crystal	symmetry	system	method	remark	highest phonon wavenumber at q = 0 (without LO–TO splitting) [cm^-1]	expt.
B1 InN	-	-	PBEsol	without LO-TO splitting	277	InN (F-43m): highest zone-centre phonon 457 cm⁻¹ (film, Raman scattering)
ScInN2	P4/mmm	-	PBEsol	without LO-TO splitting	507	-
ZnTe	F-43m	+0.8% biaxial strain in the (001) plane	PBE+D3(BJ)	without LO-TO splitting	196	unstrained ZnTe (zinc blende, F-43m): highest zone-centre phonon 177 cm⁻¹ (single crystal, 300 K, off-resonance Raman)
TiSiN	I41md	-	PET-OMat-S (machine-learned potential)	without LO-TO splitting	635	-
TlC₂O₂	C2/m	-	r2SCAN	without LO-TO splitting	1790	-
Au₂CuAl	I4̄m2	-	SevenNet-l3i5 (machine-learned potential)	without LO-TO splitting	173	-
GaAlSb₂	R3̄m	-	PBEsol	without LO-TO splitting	212	-
AlWCN	P3m1	-	PET-OMAD-S (machine-learned potential)	without LO-TO splitting	723	-
Sr₃As₁₄	P2₁/c	-	r2SCAN+rVV10	without LO-TO splitting	270	-
Sc₂AlN₃	P3̄m1	-	PBEsol	without LO-TO splitting	698	-
scheelite-type NaO₄I	-	-	PBEsol	without LO-TO splitting	817	highest zone-centre phonon 847.3 cm⁻¹ (powder, 293 K, Raman)
orthorhombic ZnGeN₂	-	-	r2SCAN	without LO-TO splitting	785	highest zone-centre phonon 785.9 cm⁻¹ (single crystal, polarized micro-Raman)